DFT results

Task: estimate the DFT (PBEsol) result for tetragonal potassium tetrafluorobromate (KBrF4) (I4/mcm, #140) (remark: without LO-TO splitting).
Answer: highest Γ-point phonon frequency 511 1/cm
In the lab, KBrF4 (I4/mcm) shows a highest zone-centre phonon of 530 cm⁻¹ (Raman spectroscopy).